DFT results

Calculations on Mg3CuGa3Ge2 (#189) with r²SCAN yield a bulk modulus of 72 GPa.
With r²SCAN, we obtain for FePt5 (C2/m) a bulk modulus of 251 GPa.
With r²SCAN, we obtain for ScZn2Sn2 (#63) a bulk modulus of 76 GPa.
With MACE-MPA-0+D3(BJ) (machine-learned potential), we obtain for NaCd2ScSe3S (#8) a bulk modulus of 39 GPa.
Calculations on ordered Ba0.4Sr0.4Ca0.2TiO3 (#6) with r²SCAN yield a bulk modulus of 131 GPa.
Calculations on ordered BaTa0.5Nb0.5O3 (#225) with r²SCAN yield a bulk modulus of 188 GPa.
With r²SCAN, we obtain for Re7Co3 (P21) a bulk modulus of 326 GPa.
Calculations on Ti2In2N (#166) with r2SCAN+rVV10 yield a bulk modulus of 119 GPa.
Calculations on CsPN2 (#64) with r²SCAN yield a bulk modulus of 31 GPa.
With GGA-PBEsol, we obtain for ScZnIn (#216) a bulk modulus of 75 GPa.
With r2SCAN+rVV10, we obtain for C14H16N8O4Pt (#2) a bulk modulus of 13 GPa.
With r²SCAN, we obtain for Ru6Ag7Ge2Si3 (#123) a bulk modulus of 161 GPa.
With MACE-MPA-0 (machine-learned potential), we obtain for WRu3 (Pmmn) a bulk modulus of 351 GPa.
With r²SCAN, we obtain for CaLa2Sn2 (#127) a bulk modulus of 51 GPa.
Calculations on MoP2 (#36) with r²SCAN yield a bulk modulus of 182 GPa. Experimentally, MoP2 (Cmc21) has a bulk modulus of 238 GPa (equation-of-state fit to compression data).
With r²SCAN, we obtain for ZrTaAl6 (#123) a bulk modulus of 125 GPa.